DFT results

At the r2SCAN level, monoclinic RhHf$_{2}$Ge (space group P2$_{1}$/m) shows a unscreened plasma energy of free electrons of 3.73 eV, a least unscreened plasma energy over polarisations of 3.27 eV, a lowest plasmon of 17.57 eV, a sunlight absorbed by an opaque piece of 45 %, a daylight through a 10 nm film of 27 % and a width of hyperbolic range of 0.00 eV.
According to r2SCAN, monoclinic Au$_{4}$Cs$_{7}$At (space group Cm) has a plasma frequency of 1.40 eV, a rms Fermi velocity of 2.34 ×10⁵ m/s, a resistivity times mean free path of 63.5 ×10⁻¹⁶ Ω m², a lowest plasma frequency of 0.66 eV, a highest plasma frequency of 2.18 eV and a resistivity times mean free path along best axis of 27.6 ×10⁻¹⁶ Ω m².
At the TM level, trigonal SrNa$_{2}$O$_{2}$(11-20) surface (space group P-3m1) (5.6 Å thin film) (remark: doubtful: it includes the strain energy of another functional's geometry) shows a surface energy of 1.04 J/m2.
At the r2SCAN level, Bi2MgTiO6 (space group P1) (remark: signs depend on the cell's orientation) shows a piezoelectric strain coefficient (d21) of 9.3 pC/N, a piezoelectric strain coefficient (d22) of -7.0 pC/N, a piezoelectric strain coefficient (d23) of -17.0 pC/N, a piezoelectric strain coefficient (d24) of 46.7 pC/N, a piezoelectric strain coefficient (d25) of 6.0 pC/N and a piezoelectric strain coefficient (d26) of -43.4 pC/N.
At the r2SCAN+U level, perovskite VKF$_{3}$ shows an electron effective mass of 0.54 m_e.
At the r2SCAN+rVV10 level, orthorhombic Nb$_{4}$GaTe$_{6}$Se$_{2}$ (space group Imm2) shows a calculated band gap of 0.19 eV.
According to r2SCAN, LaOF (space group Pnma) has an elastic constant (C11) of 192 GPa, an elastic constant (C12) of 98.7 GPa, an elastic constant (C13) of 76.1 GPa, an elastic constant (C22) of 203 GPa, an elastic constant (C23) of 82.3 GPa and an elastic constant (C33) of 207 GPa.
According to r2SCAN, tetragonal Pt$_{5}$HfSc$_{4}$ (space group P4/mmm) has a plasma frequency of 6.27 eV, a rms Fermi velocity of 6.43 ×10⁵ m/s, a resistivity times mean free path of 8.63 ×10⁻¹⁶ Ω m², a lowest plasma frequency of 5.47 eV, a highest plasma frequency of 6.63 eV and a resistivity times mean free path along best axis of 7.78 ×10⁻¹⁶ Ω m².
According to r2SCAN+rVV10, Li4NpO5 (space group I4/m) has a bulk modulus of 96 GPa.
At the r2SCAN+U level, AcCrGeO6 (space group P-31c) shows an electron mass (in the ab plane) of 6.2 m_e and an electron mass (along c) of 2.4 m_e.
Measurements on AlSb (F-43m) find a linear thermal expansion coefficient of 4.4 10⁻⁶/K (polycrystal, 293 K, provisional evaluated values), a Grüneisen parameter of 0.6 (high-temperature value, thermal expansion) and a linear thermal expansion coefficient of 4.2 10⁻⁶/K (300 K). According to a learned potential, quasi-harmonic to first order, on a structure that the potential relaxed and DFT didn't, AlSb has a mean linear thermal expansion at 300 K by a learned potential of 4.3 10⁻⁶/K, a mean linear thermal expansion from 300 to 1000 K by a learned potential of 4.9 10⁻⁶/K, a mean Grüneisen parameter at 300 K by a learned potential of 0.58, a thermal pressure coefficient at 300 K by a learned potential of 0.75 MPa/K, a thermal expansion along a at 300 K by a learned potential of 4.3 10⁻⁶/K and a thermal expansion along b at 300 K by a learned potential of 4.3 10⁻⁶/K.
At the r2SCAN+rVV10 level, rhombohedral MnBiSe$_{2}$ (space group R-3m) shows a mean interband ε2 from 800 to 2500 nm of 22.
According to r2SCAN+rVV10, monoclinic InBiS$_{2}$ (space group C2/c) has an interband ε2 (3 eV) of 11 and an interband ε2 (5 eV) of 7.5.
According to PET-MAD-S 1.6+D3(BJ) (machine-learned potential), corundum-type In$_{2}$S$_{3}$ ((10-10) in-plane biaxial strain of +1%) has a lowest optical phonon at the zone centre (negative if imaginary) of 63.97 cm⁻¹.
According to PBEsol, orthorhombic Cu$_{2}$NiRh (space group Pmm2) has a density of states within about 0.2 eV of the Fermi level of 1.233 states/eV per atom, a mean Fermi velocity of 2.232 10⁵ m/s, a spin polarisation near the Fermi level of -20.57 %, a shear modulus (Hill average) of 74.87 GPa, a Young's modulus (Hill average) of 199.5 GPa and a largest spin moment on one atom of 0.381 μB.
When GdNaCs2Br6 (Fm-3m) is measured, the density is 4.19 g/cm³. According to r2SCAN+rVV10, elpasolite GdNaCs$_{2}$Br$_{6}$ has an energy above hull of 0.0 meV/atom, a cohesive energy of 3.68 eV/atom and a density of 4.31 g/cm³.
According to r2SCAN, Cs2ZnSiO4 (space group Cmc21) has an energy above hull of 0.0 meV/atom, a cohesive energy of 4.66 eV/atom and a density of 4.75 g/cm³.
At the r2SCAN level, MgMoO4 (space group P2/c) shows an electron density of states mass of 4.3 m_e, an effective density of conduction states at 300 K of 2.2e+20 per cm³, a distance to the next conduction band of 0.61 eV, a hole mass of 2.8 m_e, a hole density of states mass of 4.8 m_e and an effective density of valence states at 300 K of 2.7e+20 per cm³.
According to r2SCAN with HSE06 band edges, a substitutional Co impurity at the Zr site (CoZr) in rhombohedral ZrY$_{2}$CaO$_{6}$ (space group R3) (at the defect's most favorable μ limit) (remark: further charges may be stable) has a formation energy with Fermi level in mid gap of 0.99 eV.
According to r2SCAN+rVV10, triclinic C$_{20}$H$_{10}$La$_{2}$O$_{18}$ (space group P-1) has an electron density of states mass of 6.7 m_e, an effective density of conduction states at 300 K of 4.4e+20 per cm³, a distance to the next conduction band of 0.16 eV, a hole mass of 6.0 m_e, a hole density of states mass of 10 m_e and an effective density of valence states at 300 K of 8.4e+20 per cm³.
At the r2SCAN level, rhombohedral Al$_{8}$Hf$_{3}$Sc (space group R3m) shows a field gradient Vzz (Sc) of -0.11 ×10²¹ V/m², a field gradient's asymmetry (Sc) of 0.00, a quadrupole coupling size (Sc) of 0.581 MHz and a highest NQR line (Sc) of 0.125 MHz.
According to r2SCAN, Hf2Ru5GeB2 (space group P4/mbm) has a permittivity at 633 nm (ε1) of 13 and a permittivity at 633 nm (ε2) of 18.
According to r2SCAN+rVV10, monoclinic CuAsO$_{4}$ (space group C2/m) (300 K) has a lattice thermal conductivity of 45 W/(m K), an isotopically pure lattice thermal conductivity of 46 W/(m K), a lattice thermal conductivity in 100 nm grains of 26 W/(m K), a lattice thermal diffusivity of 17 mm²/s, an isochoric heat capacity of 2.73 MJ/(m³ K) and a heat capacity weighted anharmonic linewidth percent of frequency of 0.86.
According to r2SCAN, tetragonal PbRb (space group I4$_{1}$/acd) has a bulk modulus of 12 GPa.